First-principles data

compound  space group  theory  result  experimental value
SrAu2F8  Pnnm  DFT (r2SCAN)  convex hull distance ΔE_hull 20 meV/atom; cohesive energy 3.49 eV per atom; calculated density 5.72 g cm⁻³; E_form (SOC) -2.086 eV per atom  -
SrCuInP2  C2/m  DFT (r2SCAN)  convex hull distance ΔE_hull 92 meV/atom; cohesive energy 3.61 eV per atom; calculated density 4.50 g cm⁻³  -
Y2Au5F21  P2/c  DFT (r2SCAN)  convex hull distance ΔE_hull 0.0 meV/atom; cohesive energy 3.69 eV per atom; calculated density 6.10 g cm⁻³; E_form (SOC) -2.143 eV per atom  -
SbTeI  C2/m  r2SCAN+rVV10  convex hull distance ΔE_hull 0.0 meV/atom; cohesive energy 2.51 eV per atom; calculated density 5.83 g cm⁻³; E_form (SOC) -0.249 eV per atom  formation enthalpy -55.9 kJ/mol (at 298 K, by electromotive force measurements); SbTeI (Pnma): density 5.96 g/cm³ (298 K, X-ray)